Simulation summary

1. TlInUCl6 (P-31c): r²SCAN+U electrons per atom (filled shells, U 6d) 2.1, electrons per atom (filled shells, U 5f) 2.7, band centre from the valence band top (filled shells, U 5f) -1.14 eV, electrons per atom (filled shells, Cl 3p) 5.3, band centre from the valence band top (filled shells, Cl 3p) -2.85 eV
2. In3Al2N4Sb (R3m): DFT (r2SCAN) density 5.758 g/cm³, mean distance to the nearest neighbour 2.115 Å, lattice constant a 3.531 Å, lattice constant c 46.15 Å, mean distance from the N site to its 4 nearest neighbours 2.137 Å
3. Ga2AlN3 (Imm2), H interstitial: r²SCAN with HSE06 band edges transition level above valence band (+1/-1) 2.79 eV, transition level below conduction band (+1/-1) 0.98 eV
4. LaMgGa2 (Pnma): DFT (r2SCAN) states at the Fermi level per eV per atom of its element (La 5d) 0.81, states at the Fermi level per eV per atom of its element (La 4f) 0.072, states at the Fermi level per eV per atom of its element (Ga 4s) 0.020, states at the Fermi level per eV per atom of its element (Ga 4p) 0.33
5. cubic gadolinium oxide: DFT (r2SCAN) bulk modulus 142 GPa; vs measured: bulk modulus 125 GPa (powder, equation of state)
6. Ti5Co2Zn4 (Pbam): DFT (r2SCAN) (remark: the magnetic order is undecided) largest atomic moment 0.78 μB, magnetisation 0.00 T, size of the spin polarisation at Fermi level 0.00 %, lead of parallel spins over the best other order -7 meV per magnetic atom
7. alpha-quartz silica, F-B pair (F_i–B_Si): hybrid DFT (HSE06) (remark: B_Si–F_i(0) can rearrange into a lower defect; B_Si–F_i can rearrange into a lower defect) transition level above valence band (0/-1) 3.87 eV, transition level below conduction band (0/-1) 3.91 eV
8. Li3NiOF3 (P4/mmm): hybrid DFT (HSE06) calculated least direct gap 4.71 eV
9. W2Al2S7O (Imm2): DFT (PBEsol) (remark: doubtful) density of states within about 0.4 eV of the Fermi level 0.324 states/eV per atom
10. TaP(001) (I41md) on TaN(10-11) (P-62m): r²SCAN+rVV10 shortest distance across 2.04 Å, contact potential 0.470 eV
11. Ag5InSn (C2/c): DFT (r2SCAN) mean Bader charge (Ag) -0.12 e, mean Bader charge (In) 0.40 e, mean Bader charge (Sn) 0.21 e
12. C10H8Cl2CuN2 (C2/c): r²SCAN+rVV10 volume 10.7 Å³ per atom; vs measured: volume 11.10 Å³/atom (293 K, diffraction)